Calculated properties

- Cd5HgSe4Te2 (P3m1): r2SCAN min. optical phonon freq. at Γ (imag. as negative) 17.84 cm-1, directionally averaged lattice thermal conductivity κ_L at 300 K 1.823 W/mK, in-plane (⊥ c) lattice thermal conductivity at 300 K 2.012 W/mK, direction-averaged lattice contribution to the thermal conductivity at 300 K with every element isotopically pure 1.839 W/mK
- melt-quenched amorphous Ni–W–B–P (42 at.% Ni, 35 at.% W, 15 at.% B and 8 at.% P): r2SCAN (remark: a learned potential made the glass) harmonic c_V at 500 K 0.254 kJ/(kg K), harmonic c_V at 600 K 0.258 kJ/(kg K)
- Be3CuS4 (P-43m): MACE-MPA-0 (machine-learned potential) cell volume per atom 16 Å³ per atom
- BaCo(SeO3)2 (Pnma): r²SCAN+U E_form -1.6 eV/atom
- TlPS2Se2 (P1): LDA E_form -0.2 eV/atom
- Ag2MnGeTe4 (Pmn2_1): r²SCAN+rVV10 ΔE_hull 31 meV/atom, atomization energy per atom 3.16 eV/atom, density ρ 5.77 g/cm^3, formation energy per atom including spin-orbit coupling -0.165 eV/atom
- NbSe2Br2 (C2/m), holes: HSE06+SOC Seebeck coefficient S at T = 900 K and doping concentration 1e+18 cm⁻³ 741 μV/K, Seebeck coefficient S at T = 900 K and doping concentration 1e+19 cm⁻³ 543 μV/K, Seebeck coefficient S at T = 900 K and doping concentration 1e+20 cm⁻³ 345 μV/K, Seebeck coefficient S at T = 900 K and doping concentration 1e+21 cm⁻³ 146 μV/K
- C20H8N2S4 (P2_1/c): r²SCAN+rVV10 3p-projected electron count per S site in the occupied bands 3.7, normalized first moment of the occupied S 3p projected density of states about the VBM -3.64 eV
- R3m ZrCl2(0001) on F-43m CdSe(110): r²SCAN+rVV10 work of separation 0.19 J m-2, shortest distance across the interface 3.50 Å, interface dipole -0.25 eV
- RbAu (rubidium auride) (Fm-3m): r²SCANh cell volume per atom 43 Å³ per atom [measured: RbAu (Pm-3m): volume 34.64 Å³/atom (diffraction)]
- Ba2HgGe (Fm-3m), at the lattice parameters of Sr2HgGe: PET-OMAD-S (machine-learned potential) min. optical phonon freq. at Γ (imag. as negative) 66.80 cm-1
- Nd(0001)/TiAlN2(001) [rock salt (100)] stack: r²SCAN+rVV10 work of separation 1.75 J m-2, shortest distance across the interface 2.71 Å, work function difference (Nd minus TiAlN2) 1.64 eV
- cotunnite-type europous chloride, (100) surface, Cl termination above Cl, from the bulk band edges: HSE06 surface ionization energy 6.5 eV
- NaAlO2 (Pna21), at 600 K: r2SCAN phonon frequency below which 50% of the heat is carried for a grain size of 100 nm 89 cm-1, phonon frequency below which 90% of the heat is carried for a grain size of 100 nm 336 cm-1
- MgCd4S2Se3 (R3m), uniaxially strained by -4.5% along [0001]: Hartree-Fock E_strain 13.41 meV/atom, uniaxial stress σ (positive in tension) -3.219 GPa
- Zr2O (P-3m1): r2SCAN cell volume per atom 16 Å³ per atom